Computed values

DFT-PBE gives C in Fd-3m (+2% biaxial strain in the (001) plane) a strain energy per atom of 15.63 meV atom⁻¹ and an average in-plane stress (tensile positive) of 21.30 GPa.

PBE+D3(BJ) gives AlB₅N₆ in R32 (+2% (0001) biaxial strain, out-of-plane dimension fixed) an average electron effective mass of 1.02 m_0.

CHGNet 0.3.0 (machine-learned potential) predicts that CsCl-type MgY (uniaxial strain ε = +0.8% along [110]) has a lowest zone-center optical phonon frequency (negative if imaginary) of 156.4 cm^-1.

r2SCAN+U predicts that CoMnO₂ in Pmc2₁ has a ρ of 4.80 g/cm^3.

RPBE predicts that the (100) pyrite-type rhodium ditelluride surface has a H adsorption energy (RPBE) of -0.05 eV, a DFT-RPBE CO adsorption energy of -0.74 eV and an E_ads(H) − E_ads(CO) (RPBE) of 0.69 eV.

DFT-PBE gives CuSnF₆ in P-1 a ρ of 4.19 g/cm^3, an energy relative to the most stable decomposition products of -44 meV atom⁻¹ and a cohesive energy of the solid of 3.79 eV atom⁻¹.

DFT-PBEsol gives ScInN₂ in P4/mmm (at p = 12 GPa) a unit cell dimension a of 3.164 angstrom, a unit-cell edge length c of 4.517 angstrom, a ρ of 6.896 g/cm^3, a mean NN distance of 2.237 angstrom, a shortest N–neighbor distance in the first coordination shell of 2.237 angstrom and a longest center-to-vertex distance in the N coordination polyhedron of 2.259 angstrom.

DFT-r2SCAN predicts that CaPb₂F₆ in P-3 has a ρ of 7.01 g/cm^3, an energy relative to the most stable decomposition products of 42 meV atom⁻¹ and a cohesive energy of the solid of 4.52 eV atom⁻¹.

DFT-r2SCAN predicts that SrCaCdN2 in P3m1 has a net magnetization of 0.00 μB/atom.

As measured, unstrained WMoS4 (alloy, P63/mmc) has a band gap of 1.4 eV (photoluminescence at ambient conditions). DFT-PBE gives WMoS₄ in P-6m2 (ε_biaxial = -3%, strain plane (0001)) a theoretical width of the largest electronic gap close to EF of 0.898 eV and a theoretical E_gap (HOMO-LUMO) of 0.898 eV.

SevenNet-l3i5 (machine-learned potential) predicts that CaZn₂Sb₂ in P-3m1 (biaxially strained by +2% in the (0001) plane) has a strain energy per atom of 4.530 meV atom⁻¹ and an average in-plane stress (tensile positive) of 1.353 GPa.

a learned potential, which relaxed it where DFT didn't gives NbMoSiP in P3m1 an equilibrium volume predicted by a machine-learned interatomic potential of 15.21 A^3/atom, a ML-potential formation energy at its own relaxed geometry of -0.598 eV atom⁻¹ and an energy above hull after MLIP-only relaxation of 162 meV atom⁻¹.

r2SCAN+rVV10 gives Ta₂AsTe in R-3m a ρ of 11.26 g/cm^3, a cohesive energy of the solid of 5.97 eV atom⁻¹ and a density of states at the Fermi level of 0.17 per eV per atom.

DFT-r2SCAN gives BeH(BH₄) in I2₁2₁2₁ a ρ of 0.68 g/cm^3 and a cohesive energy of the solid of 3.20 eV atom⁻¹.

DFT-r2SCAN gives Rh₃B in Cmcm a maximum magnetic moment on an individual atom of 0.42 Bohr magnetons, a Js of 0.30 T, an abs((N_↑ − N_↓)/(N_↑ + N_↓)) at EF of 4 % and a magnetic energy difference ΔE = E_other − EFM (lowest-energy other order) of 6 meV per magnetic atom.

optB86b-vdW gives TlCaF₅ in P4/mmm a ρ of 6.54 g/cm^3 and an energy relative to the most stable decomposition products of 86 meV atom⁻¹.

r2SCAN+U gives NaNiCoF₆ in Cm a net magnetization of 0.22 μB/atom.

LDA (VWN) gives 2H-tin disulfide (biaxially strained by -0.5% in the (0001) plane) a mh* (harmonic average over directions) of 0.740 m_0.

DFT-r2SCAN predicts that potassium tantalate in Pm-3m (uniaxial strain ε = -1.5% along [001]) has a strain energy per atom of 4.295 meV atom⁻¹ and a longitudinal stress in uniaxial tension (+) or compression (−) of -7.065 GPa.

When unstrained InN (P63mc) is measured, the Debye temperature is 674 K (300 K). DFT-PBEsol gives w-indium nitride (biaxially strained by +3.6% in the (0001) plane) a Debye temperature derived from elastic moduli of 372.8 K.

In experiments on Al4CO4 (Cmc21), the formation enthalpy is -2303 kJ/mol (powder, 298.15 K, vapour pressure measurements). DFT-r2SCAN gives Al4CO4 in Cmc21 a ΔEf of -2.51 eV atom⁻¹.

DFT (LDA) gives wurtzite aluminum phosphide in P6₃mc a lowest zone-center optical phonon frequency (negative if imaginary) of 99.80 cm^-1.

DFT-PBEsol gives rubidium hexafluorocobaltate(III) in I4/mmm a largest atomic spin magnetic moment of 3.087 Bohr magnetons.

DFT-HSE06 gives LiYS2 in R-3m a theoretical minimum direct band gap of 3.98 eV.

DFT-HSE06 gives CuLaO2 in C2/m a theoretical bandgap energy of 3.79 eV.

PET-OMat-S (machine-learned potential) gives CuZnSTe in R3m a K0 of 56 GPa.

DFT-r2SCAN predicts that Dy₄Ge₃Se₃S₉ in R3c has a cell volume per atom of 22.2 A^3/atom.

anisotropic Eliashberg theory in PBEsol gives NaCaAu₄ in F-43m an anisotropic Eliashberg Tc of 0.0 K.

DFT-r2SCAN gives Y₂CoGe₄ in Amm2 a ρ of 6.53 g/cm^3, a cohesive energy of the solid of 4.72 eV atom⁻¹ and a density of states at the Fermi level of 0.44 per eV per atom.

DFT-r2SCAN gives TiNbC₂ in P4/mmm ((1,1) superlattice) a D(E) averaged from about 0.4 eV below to about 0.4 eV above EF of 0.300 states/eV per atom, a Drude ħω_p (rms average over x, y and z) of 6.046 eV, a Drude plasma frequency for light polarized in the basal plane of 6.000 eV, a free-carrier plasma energy in the c direction of 6.137 eV, a ρ × λ (directional average) of 9.739 10⁻¹⁶ Ω m² and an ab-plane ρ × λ of 9.797 10⁻¹⁶ Ω m².

DFT-PBEsol gives FrHBr₂ in C2/m a net magnetization of 0.00 μB/atom.

DFT-r2SCAN predicts that kieserite (MgSO₄·H₂O) has a clamped-ion permittivity ε∞ computed with the r2SCAN functional of 2.41.